Simulation summary

Compound & Space group & Case & Theory & Remark & Result & measured \\
\hline
RbAs2Cl8 & C2/m & - & r2SCAN+rVV10 & - & energy above the convex hull 104 meV atom⁻¹; cohesive energy per atom 2.61 eV atom⁻¹; density 2.62 g/cm³ & - \\
Ba$_{2}$CmReO$_{6}$ & Fm$\bar{3}$m & - & r2SCAN & - & formation energy with SOC -2.796 eV atom⁻¹; density of states at the Fermi level with spin-orbit coupling 0.35 per eV per atom & - \\
normal spinel magnesium orthostannate & - & - & r2SCAN & - & energy above the convex hull 37 meV atom⁻¹; cohesive energy per atom 5.05 eV atom⁻¹; density 4.88 g/cm³; formation energy with SOC -2.471 eV atom⁻¹ & density 4.74 g/cm³ \\
CrXeF$_{6}$ & P2$_{1}$/c & - & r2SCAN+U+rVV10 & - & shear elastic modulus 8.7 GPa; elastic modulus (E) 22.3 GPa; Poisson's ratio ν 0.29; density 3.79 g/cm³; B 15.8 GPa; universal anisotropic index 3.7 & - \\
TiLa$_{2}$CaO$_{6}$ & R$\bar{3}$ & - & r2SCAN & - & mean Bader charge on calcium atoms 1.54 e; mean Bader charge on lanthanum atoms 2.12 e; mean Bader charge on titanium atoms 2.34 e; mean Bader charge on oxygen atoms -1.35 e & - \\
Au$_{3}$BaGe & P4/nmm & - & r2SCAN & - & slope of ω(P) for the highest-energy phonon 6.2 cm-1/GPa; γ$_{i}$ of the highest-frequency mode 2.21; minimum Grüneisen coefficient of vibrational modes with wavenumbers of at least 50 cm-1 1.1; modulus of volume elasticity 73 GPa & - \\
Bi$_{2}$RbCl$_{7}$ & Cmmm & - & r2SCAN+rVV10 & - & calculated smallest direct gap 2.50 eV; calculated E$_{gap}$ with SO coupling 1.64 eV & - \\
Rb$_{2}$PuP$_{2}$O$_{8}$ & P$\bar{3}$ & - & HSE06 & - & calculated energy gap 3.3 eV & - \\
Zr3S2Se4 & R3 & -2% uniaxial strain along [0001] & r2SCAN+D3(BJ) & - & lattice parameter a 6.497 Å; c lattice constant 17.89 Å; density 4.980 g/cm³; nearest-neighbor distance averaged over all atoms 2.615 Å; shortest center-to-vertex distance in the Se coordination polyhedron 2.684 Å; longest Se–X distance (X = first-shell neighbor) 2.695 Å & - \\
arsenious sulfide & C2/m & - & r2SCAN+rVV10 & - & bulk modulus K 25 GPa & As2S3 (monoclinic alpha (orpiment), P21/c): bulk modulus 13.3 GPa (300 K, high-pressure powder XRD) \\
ThNaKCl$_{6}$ & P$\bar{3}$1c & - & r2SCAN+rVV10 shifted to the HSE06 gap & - & ordinary refractive index at 589 nm 1.65; refractive index for 589 nm light polarised parallel to the c-axis 1.63 & - \\
La3YIn4Bi4Sb4 & Pm & - & r2SCAN+rVV10 & - & bulk modulus K 56 GPa & - \\
Rh$_{3}$Ni$_{2}$La & P6/mmm & - & r2SCAN & - & real part of the dielectric constant at a wavelength of 633 nm -13; Im(ε) at 633 nm 27 & - \\
Ga$_{2}$Pt$_{3}$Si$_{4}$ & P$\bar{3}$m1 & (01$\bar{1}$1) surface plane & r2SCAN & - & surface energy per unit area 1.0 J m⁻² & - \\
Si$_{2}$H$_{2}$S$_{3}$ & P$\bar{4}$2$_{1}$c & - & r2SCAN+SOC & - & spin splitting of the valence band 0.00 meV; conduction band spin-splitting energy 0.00 meV & - \\
PdFeSb & P4/nmm & 90-degree spiral spin configuration & HSE12 & - & magnetic moment 0.0 Bohr magnetons per atom & - \\
La8SnGe5 & I-4 & - & r2SCAN & - & La–Ge nearest-neighbor distance 3.08 Å; La–Sn nearest-neighbor distance 3.19 Å & - \\
SnCdK$_{2}$ & Cmcm & - & r2SCAN & - & rms displacement of K along the a axis at 298 K 0.191 Å; √⟨u_b²⟩ of K at 298 K 0.197 Å; 298 K rms displacement ⟨u_c²⟩^(1/2) of potassium atoms 0.188 Å; rms displacement of Cd along the a axis at 298 K 0.193 Å; √⟨u_b²⟩ of Cd at 298 K 0.152 Å; 298 K rms displacement ⟨u_c²⟩^(1/2) of cadmium atoms 0.156 Å & - \\
Co$_{59}$Zr$_{20}$Fe$_{15}$B$_{6}$ glass (at.%) & - & - & r2SCAN & a learned potential made the glass & harmonic lattice specific heat C$_{V}$ at 500 K 0.389 J/(g K); harmonic lattice specific heat C$_{V}$ at 600 K 0.393 J/(g K) & - \\
Cd$_{4}$NaP$_{3}$ & R$\bar{3}$m & - & r2SCAN & - & Frohlich constant for electrons 0.452; e⁻ polaron binding energy 9.3 meV; effective mass of the electron polaron 0.071 m_e; α$_{h}$ 1.08; hole polaron binding energy 22 meV; polaronic hole mass 0.60 m_e & - \\
NpCs$_{2}$Se$_{2}$Br$_{2}$ & I4/mmm & - & r2SCAN+rVV10 & - & energy above the convex hull 76 meV atom⁻¹; cohesive energy per atom 3.92 eV atom⁻¹; density 5.01 g/cm³; formation energy with SOC -1.798 eV atom⁻¹ & - \\
PbBaO$_{2}$ & P4/mmm & - & LDA & - & stiffness matrix element C13 57.31 GPa; stiffness matrix element C33 190.2 GPa; stiffness matrix element C44 34.43 GPa; Poisson's ratio (Voigt–Reuss–Hill average) 0.311; isotropic aggregate V$_{P}$ 4.269 km s⁻¹; transverse wave speed c$_{T}$ in a polycrystalline solid 2.236 km s⁻¹ & - \\
Rh$_{2}$BaAsP & I4mm & - & HSE06 & - & calculated energy gap 0.0 eV & - \\
Mo$_{4}$Nd$_{2}$BaO$_{16}$ & C2/c & - & r2SCAN & 4f levels left out & calculated dE_g^dir/d ln V 1.18 eV; B 49.3 GPa & - \\